Mg3VO4 in Pm-3m by HLE17 (remark: doubtful: the run may have ended in a false, metastable or unconverged electronic or spin state) → calculated largest Eg near the Fermi energy 0.428 eV, calculated occupied-unoccupied gap 0.000 eV
1T-PtS₂, point defect Fe_Pt, 5.56% Fe doping by mTASK (remark: doubtful: the moment doesn't fit the electron count, so bands are partly filled on this k-mesh) → calculated largest Eg near the Fermi energy 0.662 eV, calculated occupied-unoccupied gap 0.000 eV [measured: undoped PtS2 (P-3m1): band gap = 0.95 eV (layer-type structure)]
Br₃Cs₅I₂ in C2/m by MS-PBEl → calculated largest Eg near the Fermi energy 4.746 eV, calculated occupied-unoccupied gap 4.746 eV
Cl₅Cs₂In in I4mm, point defect Ga_In, 1 of 4 replaced by GW (G₀W₀@PBEsol) → calculated largest Eg near the Fermi energy 5.977 eV, calculated occupied-unoccupied gap 5.977 eV
AlCNSi in P3m1 by r2SCAN+D3(BJ)-ATM → calculated largest Eg near the Fermi energy 3.885 eV, calculated occupied-unoccupied gap 3.885 eV
AlB₂Ga₂P₅ in Cm, point defect Sn_Ga (site 2 of 2), 1 of 10 replaced by LDA → calculated largest Eg near the Fermi energy 0.656 eV, calculated occupied-unoccupied gap 0.000 eV
α-P₂Zn₃ in P4₂/nmc, point defect Sb_P (site 1 of 3), 1 of 16 replaced by HSE06 → calculated largest Eg near the Fermi energy 1.027 eV, calculated occupied-unoccupied gap 1.027 eV [measured: undoped P2Zn3 (tetragonal, P42/nmc): band gap = 1.5 eV (direct)]
Cd6S5Te in Cm by SCAN0 → calculated largest Eg near the Fermi energy 2.273 eV, calculated occupied-unoccupied gap 2.273 eV
ZrOTe in P4/nmm, Sb substituting for Te, 1 in 8 by HSE06+D3(BJ) → calculated largest Eg near the Fermi energy 0.571 eV, calculated occupied-unoccupied gap 0.000 eV
GaSb, point defect W_Ga, 1 of 16 replaced by sX-LDA (remark: doubtful: the k-mesh, or the interpolation on it, may be too coarse) → calculated largest Eg near the Fermi energy 0.464 eV, M_tot per cell 3 μ_B, maximum local spin moment 1.816 μ_B [measured: undoped GaSb (zincblende, F-43m): band gap = 0.81 eV (4 K)]
Na₂S₆Sn₂Zn in Fdd2 by r2SCAN+rVV10 → calculated largest Eg near the Fermi energy 2.184 eV, calculated occupied-unoccupied gap 2.184 eV [measured: band gap = 2.71 eV (orthorhombic)]
chalcopyrite P₂SnZn in I4̄2d, point defect Pt_Sn, 1 of 10 replaced by r2SCAN → calculated largest Eg near the Fermi energy 0.391 eV, calculated occupied-unoccupied gap 0.000 eV [measured: undoped P2SnZn (chalcopyrite, I-42d): band gap = 1.6 eV]